ordered Ca3BiAs0.5P0.5 [P21/c]
functional: r²SCAN+rVV10
remark: without LO-TO splitting
top optical phonon: 306 cm⁻¹

thallium(I) hexanitrocobaltate(III) [Fm-3]
functional: r²SCAN+U
remark: without LO-TO splitting
top optical phonon: 1419 cm⁻¹

Cl6 Na1 Re1 [R-3]
functional: DFT (r2SCAN)
remark: without LO-TO splitting
top optical phonon: 371 cm⁻¹

AgZnVO4 [I-4], -0.8% biaxial strain in the (100) plane
functional: SevenNet-0 (machine-learned potential)
remark: without LO-TO splitting
top optical phonon: 801 cm⁻¹

BaSrAg2Se2F2 [P4mm]
functional: DFT (r2SCAN)
remark: without LO-TO splitting
top optical phonon: 277 cm⁻¹

Ga3Al2P2Sb3 [R3m]
functional: DFT (PBEsol)
remark: without LO-TO splitting
top optical phonon: 412 cm⁻¹

Zn3Se2S [Cc]
functional: DFT (r2SCAN)
remark: without LO-TO splitting
top optical phonon: 307 cm⁻¹

Si4 Ta1 Ti2 W1 [Pmm2]
functional: DFT (PBEsol)
remark: without LO-TO splitting
top optical phonon: 423 cm⁻¹

Mn1 P2 V3 [I4mm]
functional: DFT (PBEsol)
remark: without LO-TO splitting
top optical phonon: 449 cm⁻¹

Mg2ZnSb2 [P3m1]
functional: DFT (r2SCAN)
remark: without LO-TO splitting
top optical phonon: 275 cm⁻¹

BTON [Pmc21]
functional: r²SCANh
remark: without LO-TO splitting
top optical phonon: 969 cm⁻¹

orthorhombic tricopper germanide, +1.5% biaxial strain in the (001) plane
functional: DFT (PBEsol)
remark: without LO-TO splitting
top optical phonon: 230 cm⁻¹

tetrataenite (FeNi)
functional: DFT (r2SCAN)
remark: without LO-TO splitting
top optical phonon: 306 cm⁻¹

zinc blende Si0.5Ge0.5, +2.25% uniaxial strain along [110]
functional: DFT (r2SCAN)
remark: without LO-TO splitting
top optical phonon: 415 cm⁻¹
expt.: Si0.5Ge0.5 (diamond-type random alloy, Fd-3m): highest zone-centre phonon = 490 cm⁻¹ (film, 300 K, Raman scattering)

D022 vanadium trialuminide [I4/mmm], -1.6% uniaxial strain along [100]
functional: DFT (PBEsol)
remark: without LO-TO splitting
top optical phonon: 400 cm⁻¹

Ti2NbIn [P4/mmm]
functional: DFT (PBEsol)
remark: without LO-TO splitting
top optical phonon: 251 cm⁻¹

Sr6FeIr2O12 [C2/m]
functional: r²SCAN+U
remark: without LO-TO splitting
top optical phonon: 773 cm⁻¹

Y2B3C2 [Cmmm]
functional: DFT (r2SCAN)
remark: without LO-TO splitting
top optical phonon: 1585 cm⁻¹

InNbO4 [Cmmm]
functional: DFT (r2SCAN)
remark: has imaginary modes; without LO-TO splitting
top optical phonon: 792 cm⁻¹
expt.: InNbO4 (P2/c): highest zone-centre phonon = 817 cm⁻¹ (powder, Raman spectroscopy)

Ca2 Ge3 Mn4 Pb1 [Amm2], on the lattice of Ba2Mn4PbGe3
functional: DFT (PBEsol)
remark: without LO-TO splitting
top optical phonon: 250 cm⁻¹

B4AlSb3As2 [Imm2]
functional: DFT (r2SCAN)
remark: without LO-TO splitting
top optical phonon: 615 cm⁻¹

Mo1 O6 Ti1 V2 [R3], +2.4% biaxial strain in the (11-20) plane, other dimensions held
functional: DFT (r2SCAN)
remark: doubtful; without LO-TO splitting
top optical phonon: 616 cm⁻¹

Mo1 O33 Ta12 [C2]
functional: DFT (r2SCAN)
remark: without LO-TO splitting
top optical phonon: 1039 cm⁻¹

Au1 Cu4 Sc5 [P4/mmm]
functional: PET-OMAD-S (machine-learned potential)
remark: without LO-TO splitting
top optical phonon: 236 cm⁻¹